r2SCAN+rVV10 with HSE06 band edges run on hexagonal LiBaAs (P-6m2), substitutional O impurity at the As site (O_As), in the growth that favours it most finished: formation energy with Fermi level at valence band top (charge +1) = 0.84 eV, formation energy with Fermi level at valence band top (charge 0) = 2.05 eV, formation energy with Fermi level at valence band top (charge -1) = 4.01 eV
r²SCAN run on orthorhombic Ca6Ag5Zn (Cmmm) finished: reflectance (450 nm) = 47 %, reflectance (550 nm) = 60 %, reflectance (633 nm) = 62 %, reflectance (650 nm) = 61 %
r²SCAN run on hexagonal BaNi5 (P6/mmm) finished: states at the Fermi level per eV per atom of its element (Ba 5d) = 0.21, states at the Fermi level per eV per atom of its element (Ni 3d) = 0.83
HSE06 with r2SCAN's spin-orbit shift run on LaOBr on MoSTe finished: calculated lower sheet's gap = 1.49 eV, calculated upper sheet's gap = 5.54 eV
r²SCAN run on MnCo4InAl2 (I4/mmm) finished: bulk modulus = 148 GPa
r2SCAN+rVV10 run on tetragonal NdScSb (I4/mmm), (101) surface plane, top layer a half layer of Sc, then Nd finished: outer atoms move out from slab middle (Sc) = -0.06 Å
r²SCAN run on Sc2TiCu (P4/mmm) finished: calculated band gap = 0.00 eV
r2SCAN+rVV10 run on rhombohedral K3CeNp3S8 (R-3m) finished: calculated band gap = 0.00 eV
r²SCAN run on orthorhombic CaY2AgAu2Al3 (Amm2) finished: electrons per atom (filled shells, Y 4d) = 2.1, band centre from the Fermi level (filled shells, Y 4d) = -2.37 eV, electrons per atom (filled shells, Ag 4d) = 9.7, band centre from the Fermi level (filled shells, Ag 4d) = -5.77 eV, electrons per atom (filled shells, Au 5d) = 9.6, band centre from the Fermi level (filled shells, Au 5d) = -5.23 eV
r2SCAN+rVV10 with HSE06 band edges run on 2H-tungsten diselenide, substitutional Ni impurity at the W site (Ni_W) (remark: further charges may be stable) finished: transition level above valence band (+1/0) = 0.19 eV, transition level below conduction band (+1/0) = 1.31 eV, transition level above valence band (0/-1) = 0.65 eV, transition level below conduction band (0/-1) = 0.85 eV, transition level above valence band (-1/-2) = 1.28 eV, transition level below conduction band (-1/-2) = 0.22 eV
r²SCAN run on CaAgSi (P-6m2) finished: colour CIELAB (L*) = 77, colour CIELAB (a*) = -1, colour CIELAB (b*) = 2, colour CIELAB (C*) = 2
r²SCAN run on monoclinic MnPtPaO6 (C2/c), at 300 K finished: frequency below which heat is carried (50%) = 59 cm-1, frequency below which heat is carried (90%) = 256 cm-1
r2SCAN+rVV10 and r2SCAN run on orthorhombic RbMgPO4·6H2O (Pmn21) finished: strongest Raman line = 3311 cm-1, strongest Raman line percent of area = 28, strongest Raman line efficiency = 66 ×10⁻⁹ per cm per sr, total Raman efficiency = 240 ×10⁻⁹ per cm per sr, mean electronic permittivity = 2.27
r²SCAN run on monoclinic Na5V2N5 (C2/m) finished: hole mass (along b) = 0.60 m_e, hole mass (at 5° from the normal to the bc plane) = 22 m_e
r2SCAN+DMFT at 600 K with a fixed double counting, paramagnetic run on orthorhombic Mn3Ir5 (Cmmm) finished: paramagnet's gap by DMFT = 0.0 eV, largest instantaneous local moment along one axis by DMFT = 3.07 μB, paramagnet's largest lasting local moment along one axis by DMFT = 2.60 μB
HSE06 + SOC run on trigonal HgGeTe (P3m1) finished: undoped Seebeck coefficient (a, 300 K) = -1 μV/K, undoped Seebeck coefficient (a, 600 K) = -2 μV/K, undoped Seebeck coefficient (a, 900 K) = -2 μV/K, undoped Seebeck coefficient (c, 300 K) = -12 μV/K, undoped Seebeck coefficient (c, 600 K) = -23 μV/K, undoped Seebeck coefficient (c, 900 K) = -32 μV/K
r²SCAN run on hexagonal Sc3Ru3Ge2As (P-62m) finished: mean Bader charge (Sc) = 1.58 e, mean Bader charge (Ru) = -0.69 e, mean Bader charge (Ge) = -1.12 e, mean Bader charge (As) = -0.44 e
PBEsol+DMFT at 600 K with a fixed double counting run on Fe2VGa (Fm-3m), double counting: fixed, bands: pbesol, kelvin: 600 finished: magnetic ions' share of the states at the poorer edge of the gap by DMFT, taken as 0 if there is no gap or a wide band sets it = 0.00 %, mean lasting moment of the Fe atoms by DMFT = 0.19 μB
r²SCAN run on Ca5Cu2 (C2/c) finished: elastic constant (C11) = 37.8 GPa, elastic constant (C12) = 17.1 GPa, elastic constant (C13) = 19.0 GPa, elastic constant (C22) = 42.8 GPa, elastic constant (C23) = 22.1 GPa, elastic constant (C33) = 44.5 GPa
GGA-PBEsol run on orthorhombic Rh5Ni (Cmmm) finished: volume = 13.1 Å³ per atom
r2SCAN+rVV10 run on triclinic C17H11BCl2F2N2O2 (P-1) finished: hole mass (at 12° from [11−1]) = 17 m_e, hole mass (at 22° from [111]) = 25 m_e
r2SCAN with HSE06 band edges run on monoclinic Ca4LaO(BO3)3 (lanthanum calcium oxyborate) (Cm), substitutional Si impurity at the B site (Si_B), site 4b at 0.31 0.2 0.76, in the growth that favours it most finished: formation energy with Fermi level at valence band top (charge +1) = -2.29 eV, formation energy with Fermi level at valence band top (charge -1) = 6.65 eV
r2SCAN+U+rVV10 run on perovskite YVO3 (Pnma) finished: volume = 11.2 Å³ per atom; vs experiment: volume = 11.14 Å³/atom (diffraction)
r²SCAN run on orthorhombic Nb3VB7 (Cmcm) finished: electrons per atom (filled shells, Nb 4d) = 4.1, band centre from the Fermi level (filled shells, Nb 4d) = -4.01 eV, electrons per atom (filled shells, V 3d) = 4.0, band centre from the Fermi level (filled shells, V 3d) = -3.30 eV, electrons per atom (filled shells, B 2p) = 2.5, band centre from the Fermi level (filled shells, B 2p) = -5.77 eV
r²SCAN run on trigonal Ru2CuSn (P3) finished: energy above competing phases = 85 meV/atom, cohesive energy = 4.92 eV/atom
r2SCAN with HSE06 band edges run on monoclinic Y2ZnO4 (C2/m), substitutional Li impurity at the Zn site (Li_Zn) finished: transition level above valence band (0/-1) = 1.00 eV, transition level below conduction band (0/-1) = 3.63 eV
r2SCAN+rVV10 run on monoclinic CsMnInTe3 (C2/c) finished: electrons per atom (filled shells, In 5p) = 1.8, electrons per atom (filled shells, Te 5s) = 1.8, band centre from the valence band top (filled shells, Te 5s) = -10.26 eV, electrons per atom (filled shells, Te 5p) = 4.8, band centre from the valence band top (filled shells, Te 5p) = -1.56 eV
vdW-DF-C09 run on SnCdSe2 (P-4m2) finished: lowest optical phonon at the zone centre (negative if imaginary) = -44.96 cm⁻¹
r2SCAN+rVV10 run on TiO2 (110) (P42/mnm) deposited on NbFeSb (110) (F-43m) finished: work of separation = 1.27 J/m², shortest distance across = 1.93 Å, interface dipole = 0.816 eV
MACE-MPA-0 (machine-learned potential) run on Ti2PtPdIn2 (P-6m2) finished: elastic constant C44 = 16.20 GPa, Poisson's ratio (Hill average) = 0.390, longitudinal speed of sound in a polycrystal = 3.966 km/s, transverse speed of sound in a polycrystal = 1.687 km/s, elastic Debye temperature = 218.8 K
r²SCAN run on monoclinic LiRa2Fe2N3 (C2/c) finished: energy above hull = 0.0 meV/atom, cohesive energy = 4.07 eV/atom, density = 6.97 g/cm³, formation energy with spin-orbit coupling = -0.547 eV/atom
r²SCAN run on Ti2CrIr2AgAl2 (P-4m2), 193Ir Mössbauer spectrum finished: mean isomer shift against Ir metal = 0.92 mm/s